Calculated properties

formula	symmetry	system	functional	remark	result	measured
tetragonal lanthanum nickel platinum phosphide (La2Ni3PtP4)	No. 115	-	r²SCAN	-	color coordinate L* 73; CIE a* 3; CIELAB b* 2; CIELAB chroma C* 3	-
orthorhombic scandium ruthenium silicide (Sc5Ru6Si)	No. 71	-	r²SCAN	-	mean ε2 over 800–2500 nm (interband only, no Drude term) 45	-
orthorhombic barium yttrium selenide (BaY2Se4)	No. 62	-	r2SCAN+rVV10	-	band-gap shift per unit pressure -47.0 meV/GPa; calculated volume deformation potential of the band gap a_V 2.65 eV; calculated hydrostatic deformation potential of the lowest direct gap (dE/d ln V) 2.65 eV; bulk modulus under hydrostatic loading 56.3 GPa	-
monoclinic lanthanum thorium plutonium sulfide (LaTh2PuS4)	No. 10	-	HSE	-	calculated bandgap 0.00 eV	-
monoclinic Ag2CdGeTeSe3	No. 8	substitutional cobalt on the germanium site (Co_{Ge})	r2SCAN+rVV10 with HSE06 band edges	further charges may be stable	unpaired electron count at charge 0 3; unpaired electron count at charge -1 4	-
rhombohedral calcium titanium oxide	No. 161	-	r²SCAN	-	mass density 3.98 g/cc; energy relative to the most stable decomposition products 10 meV/atom; cohesive energy of the solid 6.50 eV per atom	CaTiO3 (Pnma): density = 4 g/cm³
amorphous germanium-tellurium-selenium (19 at.% Ge, 26 at.% Te and 55 at.% Se)	-	-	r2SCAN+rVV10	a learned potential made the glass	specific heat capacity in the harmonic approximation at 500 K 0.271 J g⁻¹ K⁻¹; specific heat capacity in the harmonic approximation at 600 K 0.272 J g⁻¹ K⁻¹	-
NaCeTe2	R-3m	-	r2SCAN+rVV10 shifted to the HSE06 gap	-	n(E ⊥ c) at 589 nm 2.64; refractive index n in the crystallographic c direction at λ = 589 nm 2.47	-
(010) monoclinic MgBeSiO4 surface	No. 7	-	r²SCAN	-	surface energy 0.81 J/m^2	-
L21 Rh2HfIn	-	-	r²SCAN	-	logarithmic volume derivative of the magnetic moment 6.10; bulk modulus under hydrostatic loading 188 GPa	-
orthorhombic HfCoZn intermetallic	No. 63	+1.5% [100] uniaxial strain, lateral dimensions fixed	r²SCAN	without LO-TO splitting	highest optical phonon frequency at Γ 258 cm^-1	-
monoclinic barium zirconium vanadium oxide (Ba3Zr2VO9)	No. 12	-	r2SCAN+U	-	modulus of rigidity 101 GPa; elastic modulus 251 GPa; Poisson's coefficient ν 0.24; mass density 6.25 g/cc; bulk modulus under hydrostatic loading 161 GPa; universal elastic anisotropy index 0.02	-
orthorhombic sodium neptunium oxide (Na3NpO4)	No. 69	-	r²SCAN	-	cell volume per atom 13.2 Å3/atom	volume = 13.41 Å³/atom (298 K, diffraction)
orthorhombic CsBrF2	No. 58	+1% equibiaxial strain in (010)	r²SCAN	-	lowest ω_opt(Γ) (< 0 if imaginary) 25.79 cm^-1; average electronic part of the relative permittivity 2.257; long-wavelength index of refraction (isotropic average) 1.502	-
monoclinic SrLaMgNbO6	No. 7	spin polarisation off	r²SCAN	-	modulus of rigidity 81.1 GPa; elastic modulus 206 GPa	-
tetragonal Ag2CdGeS4	No. 121	-	r²SCAN	-	static dielectric constant ε_0 9.6	-
tetragonal tantalum niobium silicide (TaNb2Si2)	No. 127	-	r²SCAN	-	modulus of rigidity 127 GPa; elastic modulus 318 GPa; Poisson's coefficient ν 0.25; mass density 8.91 g/cc; bulk modulus under hydrostatic loading 210 GPa; universal elastic anisotropy index 0.08	-
Ti2Co2In	P4/mbm	(101) surface, 10.7 Å film	GGA-PBEsol	-	E_vac − E_F 3.82 eV	-
tetragonal sodium mercury iodide (NaHgI)	No. 139	-	r2SCAN+rVV10	-	smallest mercury–mercury separation d_min 3.12 Å; closest Na–I contact distance 3.12 Å	-
rhombohedral Ta2MnCo3 intermetallic	No. 166	-	r²SCAN	-	color coordinate L* 82; CIE a* 1; CIELAB b* 3; CIELAB chroma C* 3	-
monoclinic silicon ditelluride	No. 14	-	r2SCAN + SOC	-	hole-band spin splitting 0.00 meV; k-linear spin-splitting coefficient of the valence band 0.00 eV Å; conduction band spin-splitting energy 0.00 meV; conduction-band spin-splitting coefficient α 0.00 eV Å	-
film of crystalline Hf3TiC4 on Al2O3	-	-	r²SCAN	a learned potential made the glass	vacuum work function of the electrode cleaved from the insulator 4.124 eV; unrelaxed W_sep 1.523 J/m^2	-
C22H40N4	P-1	-	r2SCAN+rVV10 shifted to the HSE06 gap	-	refractive index n at 21° from [010] (λ = 589 nm) 1.58; refractive index n at 53° from [100] (λ = 589 nm) 1.71; refractive index n for 589 nm light polarised at 44° to the c axis 2.17	-
orthorhombic LaBSe3	No. 33	-	r²SCAN	-	Fröhlich polaron coupling constant for holes 2.10; polaron binding energy for holes 45 meV; polaron mass for holes 1.5 mₑ; average longitudinal optical (LO) phonon energy 21 meV	-
tetragonal manganese gallium molybdenum oxide (MnGaMoO6)	No. 102	-	r2SCAN+U	-	Mn phonon band center 334 cm^-1; Ga phonon band center 225 cm^-1; Mo phonon band center 251 cm^-1; O phonon band center 474 cm^-1	-
Pnnm FeAs2(001) on I-42d CuGaS2(101)	-	-	r2SCAN+rVV10 with HSE06 band edges	-	valence-band offset (FeAs2 minus CuGaS2) 0.187 eV; conduction-band offset (FeAs2 minus CuGaS2) -0.673 eV	-
rhombohedral La2Au6Ga3 intermetallic	No. 167	-	r²SCAN	-	closest Au–Ga contact distance 2.58 Å; closest La–Au contact distance 3.23 Å	-
tetragonal silver zinc gallium oxide (AgZn2GaO4)	No. 121	neutral gallium-on-silver antisite defect (Ga_{Ag}), vs. pure elements, 32 atoms/cell	r2SCAN+SOC	doubtful: it includes the strain energy of another functional's geometry	formation energy -0.50 eV	-
TiTa2S6	C2/m	-	r2SCAN+rVV10	-	real dielectric function ε_1(633 nm) 2.4; ε″(633 nm) 10	-
tetragonal iron monogermanide	No. 123	-	r²SCAN	-	mass density 8.43 g/cc; energy relative to the most stable decomposition products 346 meV/atom; cohesive energy of the solid 3.98 eV per atom; total density of states (TDOS) at E_F 0.52 per eV per atom	-
monoclinic trisodium niobate	No. 12	-	HSE	-	aa component of the lattice thermal conductivity tensor at 300 K (phonon Boltzmann equation, DFT-HSE06) 1.74 W/m·K; HSE06-BTE κ_l ∥ b at 300 K 1.36 W/m·K; HSE06 κ_ph(300 K) along the crystallographic c axis from the Peierls–Boltzmann equation 1.76 W/m·K; thermal-conductivity-weighted median phonon mean free path at 300 K from HSE06 BTE calculations 13.8 nm; κ_L,avg (300 K, isotopically pure, BTE, HSE06) 1.59 W/m·K; four-phonon scattering fraction for heat-carrying phonons at 300 K (BTE, HSE06) 17.7 %	-
tetragonal W3Fe5 intermetallic	No. 123	-	GGA-PBEsol	-	cell volume per atom 12.6 Å3/atom	-